First-principles data

Calculations on strontium lithium nitridoaluminate (No. 2) with PBE+D3 yield an average volume per atom of 11.4 A^3/atom. With PET-OMat-S (machine-learned potential), we obtain for SnCd₂Se₄ (No. 121) an average volume per atom of 31.2 A^3/atom. With r2SCAN, we obtain for In₃AgSc₄ (No. 123) an average volume per atom of 21.8 A^3/atom. Calculations on C6H9N3S2 (P21) with HSE06+D3 yield an average volume per atom of 11.9 A^3/atom. With LDA, we obtain for Ga₆P₃AsSb₂ (No. 156) an average volume per atom of 22.7 A^3/atom. Calculations on ZnV₂Ti₂ (No. 139) with r2SCAN yield an average volume per atom of 15.1 A^3/atom. With r2SCAN, we obtain for WSi₃ (No. 11) an average volume per atom of 15.1 A^3/atom. Calculations on RhBiS₂ (No. 166) with r2SCAN yield an average volume per atom of 21.8 A^3/atom. With PET-OMat-S (machine-learned potential), we obtain for CdNaCsTe₂ (No. 119) an average volume per atom of 38.0 A^3/atom. Calculations on BaHBr2 (P2/m) with r2SCAN+D4 yield an average volume per atom of 28.8 A^3/atom. When CdO (Fm-3m) is measured, the volume is 12.95 Å³/atom (diffraction). With rev-vdW-DF2, we obtain for rock-salt cadmium oxide an average volume per atom of 13.3 A^3/atom. With r2SCAN, we obtain for SnVNb₆ (No. 65) an average volume per atom of 17.8 A^3/atom.